1. Ti2SiN4 [P21/m, #11]: DFT-r2SCAN ρ 4.06 g/cm3, energy relative to competing phases 114 meV atom⁻¹, crystal binding energy relative to isolated atoms 6.19 eV/atom
2. Mg2Ga2Al [P4/mbm, #127]: DFT-r2SCAN small-sphere absorption in water over the 400–700 nm range 8.4 μm²/μm³, small-sphere absorption in water over the 700–1350 nm range 4.8 μm²/μm³
3. Zn3Si2GeP6 [C2, #5]: TASK calculated bandgap energy 1.39 eV
4. Ir2Zn5Ga [Immm, #71]: DFT-r2SCAN small-sphere absorption in water over the 400–700 nm range 17 μm²/μm³, small-sphere absorption in water over the 700–1350 nm range 5.6 μm²/μm³
5. monoclinic hafnia [P21/c, #14], complex formed by a La-on-Hf substitution and a Li interstitial: DFT-HSE06 binding energy E_b (Fermi energy at mid-gap, positive = bound) 0.36 eV, binding energy E_b (neutral defects, positive = bound) 5.05 eV
6. Cu4O3 [I41/amd]: PBE+D3 volume per atom 12.0 Å³/atom; vs measured: volume = 12.09 Å³/atom (diffraction)
7. Cs3Sc2USe6 [C2/m, #12]: DFT-HSE06 calculated bandgap energy 0.97 eV
8. AuV2O6 [P-1, #2]: r2SCAN+U E_above_hull 51 meV atom⁻¹, ρ 5.35 g/cm3, energy of formation including the spin-orbit interaction -1.781 eV/atom
9. film of I-42d CuInSe2(101) on I-42d CuGaSe2(101), lattice match 2: r2SCAN+rVV10 ideal work of separation 1.23 J/m², minimum atom–atom separation across the interface 2.39 angstrom, interface dipole barrier 0.09 eV
10. ScAl3C3 [P63/mmc, #194], C-on-Al antisite defect, 2c site (1/3, 2/3, 0.25), most favorable growth conditions for the defect: r2SCAN with HSE06 band edges (remark: further charges may be stable) formation energy for E_F in the middle of the band gap 3.46 eV
11. Cs3CuF7 [P4/mbm]: DFT-r2SCAN average atomic basin volume of cesium from Bader analysis 33.7 Å3, average atomic basin volume of copper from Bader analysis 6.4 Å3, average atomic basin volume of fluorine from Bader analysis 15.1 Å3
12. AlNbO4 (aluminum niobate) [I41md, #109]: DFT-PBEsol elastic Debye temperature θ_D 717.5 K
13. Hf2RuZn(110) surface [P4/mmm, #123], 11.4 Å thick film: DFT-r2SCAN mean nearest-neighbour distance 2.748 angstrom, separation of the film's two opposite outermost atomic planes 9.231 angstrom, shortest interatomic distance 2.640 angstrom
14. V2Mn3Ru3 [R3m, #160]: r2SCAN+SOC MAE/V -0.32 MJ/m³, anisotropy energy E_ani -0.043 meV per magnetic atom, spin magnetization 0.74 T
15. C12H6N4O2S [P-1]: r2SCAN+rVV10 shifted to the HSE06 gap n(0) 1.98, optical permittivity ε_opt 3.92, 589 nm refractive index 2.13, Δn(λ → ∞) 0.654, birefringence Δn at 589 nm 0.821, lowest photon energy with direct absorption coefficient α_dir ≥ 1 μm⁻¹ 2.42 eV
16. TiGeO4 [Cmmm, #65], lattice fixed to that of SnGeO4: DFT-r2SCAN elastic Debye temperature θ_D 730.0 K